Computed values

Measurements on NbN (fcc, Fm-3m) find a resistivity of 78 μΩ cm. DFT (PBEsol) gives WC-type NbN (remark: doubtful) an intrinsic resistivity at 300 K of 30.4 μΩ·cm.
DFT (PBEsol) gives LiCu2Al (space group Fm-3m) (lattice parameters set to LiAg2Al values) an elastic stiffness c44 of 44.89 GPa, a Poisson's ratio from the Hill-averaged bulk and shear moduli of 0.183, a polycrystalline P-wave velocity of 3.850 km/s, a polycrystalline transverse sound velocity of 2.398 km/s and a θ_D from elastic constants of 317.9 K.
r²SCAN+U gives VF5 (space group C2221) a magnetization M of 0.00 μ_B/atom.
r²SCAN+rVV10, averaged at 300 K gives Sr3Cd6Sb4P2 (space group C2/m) an average hole effective mass of 0.36 m_0.
r2SCAN meta-GGA predicts that Mg3Pt2AuIn3 (space group P-62m) has a V/N of 19.2 Å3/atom.
r²SCAN, of the electrons alone, at long wavelengths predicts that FrLaO2 (space group P63/mmc) has an optical refractive index of 2.011 and a double refraction of 0.076.
r2SCAN meta-GGA gives the neutral Cu vacancy (V(Cu)) in fluorite-type Al2Cu (space group Fm-3m) (48 atoms per supercell) an average DOS within approximately ±0.4 eV of the Fermi level of 0.289 states/eV per atom.
In the lab, Ca2B6O11 (phase not stated) shows a formation enthalpy of -1290 kcal/mol, or -2.944 eV/atom (single crystal, 298 K). r2SCAN meta-GGA predicts that Ca2B6O11 (space group P21/c) has an enthalpy of formation of -2.86 eV per atom.
In the lab, HgIn2Te4 (I-4) shows a band gap of 0.86 eV (defect chalcopyrite (uncertain), 298 K). HSE06@PBE predicts that defect chalcopyrite HgIn2Te4 has a theoretical energy band gap of 1.16 eV.
r2SCAN meta-GGA gives Ca2GaNbO6 (space group R3) a theoretical energy band gap of 4.27 eV.
HSE06 hybrid DFT predicts that Pb2ScSbO6 (space group R3) has a theoretical minimum direct band gap of 4.37 eV, a mass density of 5.89 g/cm³ and an energy relative to competing phases of 15 meV/atom.
r2SCAN meta-GGA gives Pd5In4 (space group P4/m) a mass density of 9.97 g/cm³, an E_coh of 3.81 eV per atom and an electronic density of states at the Fermi level N(E_F) of 0.367 per eV per atom.
DFT (PBEsol) gives WSi (space group P-6m2) a ρ_0λ within the basal plane of 20.72 10⁻¹⁶ Ω m² and a c-axis resistivity–mean free path product of 13.69 10⁻¹⁶ Ω m².
DFT-LDA gives Ge-II an average DOS within approximately ±0.2 eV of the Fermi level of 0.376 states/eV per atom, an average Fermi velocity of 13.88 10⁵ m/s and a relative energy ΔE vs. the lonsdaleite-type polymorph of 152.5 meV/atom.
r²SCAN+rVV10 gives Ba2CaB6O12(01-15) (space group R-3) a surface energy of 0.58 J/m².
r2SCAN meta-GGA predicts that Li2FeGaO4 (space group I-42m) has a maximum local magnetic moment of 3.69 μ_B, a μ_0M of 0.00 T and an E(lowest non-FM order) − E(FM) of -14 meV per magnetic atom.
In experiments on InP (F-43m), the volume is 25.03 Å³/atom (diffraction). PET-MAD-S 1.6 (machine-learned potential) gives ZB InP a V/N of 25.7 Å3/atom.
HSE06 hybrid DFT gives spinel Mg2GeO4 an enthalpy of formation of -2.42 eV per atom.
rVV10 gives a sheet of PdTaNbSe6 (space group Cm) (1 layer) a cleavage energy of 0.44 J/m².
DFT-LDA gives K2NaRhF6 (space group Fm-3m) a theoretical lowest direct bandgap of 1.813 eV.
r²SCAN+rVV10 gives CsRbPb2Br6 (space group Pm) an electron band mass of 0.27 m_0.
r2SCAN meta-GGA gives CaZn5 (space group P6/mmm) a V/N of 17.0 Å3/atom.
r²SCAN+U predicts that beta-MnO2 (space group P42/mnm) has a maximum altermagnetic spin splitting of 0.62 eV, a mean altermagnetic band splitting of 0.087 eV and an altermagnetic (AM) stabilisation energy ΔE = min(E_non-AM) − min(E_AM) of 0.1 meV per magnetic atom.
Experiment gives KBr (Fm-3m) a volume of 35.94 Å³/atom (diffraction). DFT (PBE) gives rock-salt KBr a V/N of 37.8 Å3/atom.